Computed values

According to r²SCAN+U, NaV4O10 (P2_1/m) has a volume per atom of 12.8 Å^3/atom.

According to r²SCAN, Pt3Ge2 (Cmcm) has a solar absorptance α_s (flat surface) of 41 %, a plasmonic figure of merit −ε′/ε″ at 633 nm of 0.15, a reflectance (633 nm) of 57 % and a visible light transmittance of a film 10 nm thick of 27 %.

At the r²SCAN level, ThPd2In (P6_3/mmc) shows a net magnetization of 0.00 μB/atom.

At the r²SCAN+U level, NiMnFeF6 (P312) shows a ΔE_f of -2.55 eV/atom.

According to r²SCAN, GaAs with 5% GaP, doped with 10^17 cm⁻³ Be, grown at 750 °C with anion share 0 has a log₁₀(p/cm⁻³) of 17.15, a common logarithm of the compensating charge per cubic centimetre of 12.3, a base-10 logarithm of the equilibrium solubility in cm⁻³ of 19.58 and a dopant supersaturation of -0.826 eV.

According to a learned potential, quasi-harmonic to first order, on a structure that the potential relaxed and DFT didn't, TcCdB4 (Pbam) has a mean linear thermal expansivity at 300 K calculated with a machine-learned force field (MLFF) of 6.6 10⁻⁶/K, a MLIP-predicted mean CLTE, 300 K to 1000 K of 8.2 10⁻⁶/K, a Grüneisen γ (300 K, ML potential) of 1.50, a thermal pressure coefficient at 300 K from a machine-learning potential of 4.21 MPa/K, a linear thermal expansion coefficient along the a axis at 300 K from a machine-learning potential of 4.2 10⁻⁶/K and a linear thermal expansion coefficient along the b axis at 300 K from a machine-learned potential of 8.9 10⁻⁶/K.

At the GGA-PBEsol level, silicon carbide (Imm2) (remark: doubtful: the gap is so narrow that the bands may be crossed or inverted) shows a calculated E_g^dir of 1.486 eV. Measurements on SiC (3C, F-43m) find a smallest direct gap of 6.0 eV (298 K).

According to r²SCAN, CuZn2GaS4 (P-42m) has a volume per atom of 19.1 Å^3/atom. In experiments on CuZn2GaS4 (I-42m), the volume is 19.03 Å³/atom (299 K, diffraction).